DFT results

Calculations on CaGa$_{2}$O$_{4}$ (Pna2$_{1}$, no. 33) with r²SCANh yield a static permittivity of 11. In the lab, CaGa2O4 (phase not stated) shows a static permittivity of 10.6 (ceramic, at microwave frequency, sintered at 1275 C).
Calculations on CdCu$_{2}$GeS$_{3}$Se (Cm, no. 8) with r2SCAN yield a static permittivity of 12.
With PBEsol, we obtain for AlGaN$_{3}$Sc (I4mm, no. 107) (remark: doubtful) a static permittivity of 64.
Calculations on La2Cl3I3 (P-6) with PBEsol yield a static permittivity of 11.
Calculations on In3GaAlAs5 (Cm) with r2SCAN (remark: doubtful) yield a static permittivity of 14.
Calculations on KBe2BO3F2 (R32) (-2.25% biaxial strain in the (10-10) plane) with PBEsol yield a static permittivity of 5.
With PBEsol+U, we obtain for orthoferrite FeO$_{3}$Tb a static permittivity of 27. When FeO3Tb (Pnma) is measured, the static permittivity is 22.6 (orthorhombic perovskite, single crystal, along b, 300 K, infrared reflectivity fit).
With r2SCAN, we obtain for CuS$_{3}$SnY (P2$_{1}$/m, no. 11) a static permittivity of 21.
Calculations on GaN with r2SCAN yield a static permittivity of 10. Experimentally, it has a static permittivity of 8.9 (2H).
Calculations on O$_{5}$Sc$_{2}$Se$_{2}$Ti$_{2}$ (I4/mmm, no. 139) with r2SCAN yield a static permittivity of 28.
With r²SCAN and r²SCAN+rVV10, we obtain for PtSe$_{4}$Sn (P2/m, no. 10) a static permittivity of 18.
With r2SCAN, we obtain for Cl$_{2}$Cs$_{2}$F$_{4}$Pt (I4/mmm, no. 139) ([001] axis strained uniaxially by +1%) a static permittivity of 6.
With r2SCAN, we obtain for Si2(CN2)N2 (Aea2) a static permittivity of 6.
With r²SCAN+D3(BJ), we obtain for BLiSe$_{2}$ (I$\bar{4}$2d, no. 122) (external pressure of 1.5 GPa) a static permittivity of 8.
Calculations on F$_{4}$Pb (I4/mmm, no. 139) with r²SCAN and r²SCAN+rVV10 yield a static permittivity of 10.
With r2SCAN, we obtain for Cs$_{2}$O$_{4}$U (I4/mmm, no. 139) a static permittivity of 12.
With r²SCAN+U, with HSE06's ε∞, we obtain for CuMo2O7 (P2/c) a static permittivity of 10.
Calculations on Be$_{2}$Na$_{2}$O$_{9}$Si$_{3}$ (Pnma, no. 62) with r2SCAN yield a static permittivity of 7.
With r2SCAN, we obtain for rock salt HK a static permittivity of 7.
Calculations on NaO$_{2}$Sc (P6$_{3}$/mmc, no. 194) with r2SCAN yield a static permittivity of 15.
With r2SCAN, we obtain for MgTlF3 (Pm-3m) (at 8 GPa) a static permittivity of 12.
With r²SCAN+D3(BJ), we obtain for Mg2SiS4 (Fd-3m) a static permittivity of 11.
Calculations on HfS$_{2}$ (P2$_{1}$/m, no. 11) with r2SCAN yield a static permittivity of 16. As measured, HfS2 (CdI2 type, P-3m1) has a static permittivity of 20.5 (in the basal plane, 298 K, infrared reflectance).
Calculations on Au$_{2}$GeMgS$_{2}$Se$_{2}$ (C2, no. 5) with r2SCAN yield a static permittivity of 8.
With r2SCAN, we obtain for O$_{7}$TiV$_{2}$ (Pa$\bar{3}$, no. 205) a static permittivity of 45.
Calculations on BiMg$_{2}$O$_{6}$Sc (R3, no. 146) with r2SCAN yield a static permittivity of 14.
With r2SCAN, we obtain for MgB2GeO6 (R-3) (+3% biaxial strain in the (11-20) plane) a static permittivity of 9.
With r2SCAN, we obtain for BaCdF$_{6}$Sr (Imm2, no. 44) a static permittivity of 9.
With PBEsol, we obtain for CdMg3S2Te2 (Pm) (-0.75% biaxial strain in the (001) plane) (remark: doubtful) a static permittivity of 8.
With r2SCAN, we obtain for La$_{2}$Mo$_{2}$O$_{9}$ (P1, no. 1) a static permittivity of 22.
With PBEsol, we obtain for H$_{6}$NaOsSc (F$\bar{4}$3m, no. 216) a static permittivity of 16.
With r2SCAN, we obtain for K2CdO2 (Pbcn) a static permittivity of 10.